First-principles data

Hf2InC (hafnium indium carbide) [R-3m, #166] by DFT (r2SCAN) → theoretical band gap 0.00 eV [measured: Hf2InC (211 MAX phase, P63/mmc): band gap = 0 eV (a metal, no gap)]
LiTaO3 [Pnma], at 6 GPa by DD-r²SCANH (remark: doubtful: the step to a band edge, which was taken from another method's bands, may not hold here) → theoretical band gap 5.18 eV [measured: LiTaO3 (R3c) at ambient pressure: band gap = 4.7 eV]
LiHg2InTe4 [I-4] by hybrid DFT (HSE06) → theoretical band gap 1.15 eV
MgSc2O4 [R3m, #160] by PBEsol0 → theoretical band gap 5.27 eV
Sb4GaP4As [Imm2, #44] by HSE12s → theoretical band gap 0.00 eV
GdCo2SiP [I4mm] by hybrid DFT (HSE06) → theoretical band gap 0.00 eV
Ir2SrAs2 [P3_221, #154] by DFT (r2SCAN) → theoretical band gap 0.25 eV
AlO [Immm], on the lattice of GaO by hybrid DFT (HSE06) → theoretical band gap 3.45 eV
ferroelectric sodium nitrite by hybrid DFT (HSE06) → theoretical band gap 4.40 eV [measured: optical gap = 3.22 eV (77 K, optical absorption onset)]
C11H20Cl2GeN2 [Cc] by r²SCAN+rVV10 → theoretical band gap 3.78 eV
Sc4CSeS2 [Cmme, #67] by DFT (PBEsol) → theoretical band gap 0.00 eV
MnCd2S3 [P6_3mc, #186], +3% (11-20) biaxial strain by DFT (r2SCAN) (remark: not the ground state) → theoretical band gap 0.89 eV